[r2SCAN] PdPtAuB (space group R3m): imaginary dielectric function ε2 (interband only) at 0.5 eV = 22, imaginary dielectric function ε2 (interband only) at 0.75 eV = 9.5, imaginary dielectric function ε2 (interband only) at 1 eV = 24, imaginary dielectric function ε2 (interband only) at 1.25 eV = 32, imaginary dielectric function ε2 (interband only) at 1.5 eV = 30, imaginary dielectric function ε2 (interband only) at 2 eV = 18
[r2SCAN with spin–orbit coupling] LaGeS3 (space group P2_1/c), holes: peak thermoelectric power factor per relaxation time at 300 K = 4.2 ×10¹⁰ W/(m K² s), peak thermoelectric power factor per relaxation time at 600 K = 9.3 ×10¹⁰ W/(m K² s), peak thermoelectric power factor per relaxation time at 900 K = 12 ×10¹⁰ W/(m K² s)
[r2SCAN] MnNiSi2 (space group P2_1): atomic volume = 11.3 A^3/atom
[LDA] Sn2O3 (tin sesquioxide) (space group C2/m), +1% biaxial strain parallel to (001): atomic volume = 14.9 A^3/atom
[strained cells' stresses (r2SCAN+rVV10)] SrPdTeO6 (space group P-31c), temperature: 600, bands: hse06, carriers: electrons, doping: 19: longitudinal elastic modulus (AMSET input) = 175 GPa
[r2SCAN] Ca2Ir3PdGe4 (space group P-4m2): imaginary dielectric function ε2 (interband only) at 0.5 eV = 70, imaginary dielectric function ε2 (interband only) at 0.75 eV = 60, imaginary dielectric function ε2 (interband only) at 1 eV = 43, imaginary dielectric function ε2 (interband only) at 1.25 eV = 38, imaginary dielectric function ε2 (interband only) at 1.5 eV = 31, imaginary dielectric function ε2 (interband only) at 2 eV = 12
[rVV10] rocksalt germanium selenide: mass density = 5.323 g/cm3 [experiment: GeSe (orthorhombic, Pnma): density = 5.6 g/cm³ (298 K)]
[r2SCAN] ErPdSn (space group P-62m), Pd and Sn on each other's sites, charge: 0: close anti-site pair energy = 1.43 eV
[r2SCAN] TiRu4Si3 (space group Pmmm): electric field gradient Vzz at Ti = -3.34 ×10²¹ V/m², titanium electric field gradient (EFG) asymmetry parameter = 0.43, absolute value of the nuclear quadrupole coupling constant of titanium = 19.9 MHz, highest Ti NQR frequency = 4.19 MHz
[r2SCAN] LiAcPd2Ge (space group I-4m2): nearest-neighbour Li–Pd distance = 2.54 Å, nearest-neighbour Pd–Ge distance = 2.54 Å, nearest-neighbour Ac–Pd distance = 3.33 Å
[r2SCAN] Mn2Zn5 (space group C2/c): rigidity modulus = 44.0 GPa, Young's modulus (Y) = 114 GPa, lateral contraction ratio ν = 0.29, mass density = 7.33 g/cm3, bulk modulus −V(∂P/∂V) = 90.7 GPa, universal anisotropy factor AU = 0.22
[r2SCAN] La4Ir7Ge6 (space group Im-3m): average net Bader charge per La atom = 1.58 e, average net Bader charge per Ir atom = -0.89 e, average net Bader charge per Ge atom = -0.02 e
[PBEsol] LuScMn2Fe2C4 (space group C2): density of states within about 0.4 eV of the Fermi energy = 0.560 states/eV per atom, alloy formation enthalpy from the F222 parent compounds LuScMn4C4 and LuScFe4C4 = -12.08 meV/atom
[PET-MAD-S 1.6 (machine-learned potential)] SrRu2Ga3 (space group P6/mmm): lowest zone-centre optic mode frequency (negative when imaginary) = 101.9 cm⁻¹
[r2SCAN] Cs2IrF6 (space group P-3m1): square root of the per-axis mean-square displacement (MSD) of Cs at 298 K = 0.143 Å, square root of the per-axis mean-square displacement (MSD) of Ir at 298 K = 0.118 Å, square root of the per-axis mean-square displacement (MSD) of F at 298 K = 0.160 Å
[revPBE+D3] NbRh3 (space group Pm-3m): atomic volume = 14.1 A^3/atom [experiment: volume = 14.34 Å³/atom (diffraction)]
[PBEsol] Sc2Nb2AlC3 (space group P6_3/mmc): atomic volume = 13.7 A^3/atom
[r2SCAN] BeZnSi2P4 (space group I-4), (1 0 1)-oriented surface, terminated by a half layer of Zn over P: WF = 4.84 eV
[PET-OMAD-S (machine-learned potential)] Pt3Cd2Cu (space group P-3m1): lowest zone-centre optic mode frequency (negative when imaginary) = 40.56 cm⁻¹
[HSE06] SI2O6 (space group C2/c), interstitial H: (+1/-1) charge transition level above the VBM = 1.98 eV, (+1/-1) charge transition level below the CBM = 1.10 eV
[r2SCAN] ordered Hf0.5Zr0.5Pd3 (space group P6_3/mmc): R at λ = 450 nm = 62 %, R at λ = 550 nm = 60 %, R at λ = 633 nm = 55 %, R at λ = 650 nm = 55 %
[r2SCAN] SrHgPb (space group P63mc): Sr 4d partial density of states at the Fermi level per eV per Sr atom = 0.10, Hg 5d partial density of states at the Fermi level per eV per Hg atom = 0.007, Pb 6s partial density of states at the Fermi level per eV per Pb atom = 0.016, Pb 6p partial density of states at the Fermi level per eV per Pb atom = 0.13
[HSE06] LaZn2Al2 (space group I4/mmm): ΔEf = -0.50 eV/atom
[WC] Au8AgIn2 (space group Immm), (001) surface, 17.7 Å film: calculated energy band gap = 0.00 eV
[r2SCAN] Sr3Zn2Ga4 (space group C2/m): hyperbolic bandwidth = 0.00 eV, average interband ε₂ between 800 and 2500 nm = 29
[r2SCAN+D3(BJ)-ATM] C4Br4S3 (space group P-1), +0.75% biaxial strain parallel to (010) (remark: doubtful): harmonic average of the effective mass of holes over crystal directions = 2.852 m_0
[HSE06] Al4SiC4 (space group P6_3mc): calculated energy band gap = 1.07 eV [experiment: band gap = 2.5 eV (hexagonal wurtzite-type Al4SiC4, phase modulated spectroscopic ellipsometry)]
[HSE06 with spin–orbit coupling] Ca4SiN4 (space group P2_1/c), electrons: S (900 K, doping 1e+18 cm⁻³) = -557 μV K⁻¹, S (900 K, doping 1e+19 cm⁻³) = -360 μV K⁻¹, S (900 K, doping 1e+20 cm⁻³) = -176 μV K⁻¹
[r2SCAN+rVV10] BaPt2Sb2 (space group C2/m): absolute value of the nuclear quadrupole coupling constant of antimony = 295 MHz, highest Sb NQR frequency = 86.1 MHz
[r2SCAN+rVV10] Ga4SnSb2Se (space group I-42m): ΔEf = -0.23 eV/atom
[r2SCAN] Cu6MgO8 (space group Fm-3m): net magnetization = 0.13 μB/atom
[r2SCAN+rVV10 with HSE06 band edges] Fm-3m BaO(100) on Amm2 BaTiO3(100): VBO (BaO − BaTiO3) = 0.167 eV, CBO (BaO − BaTiO3) = -0.122 eV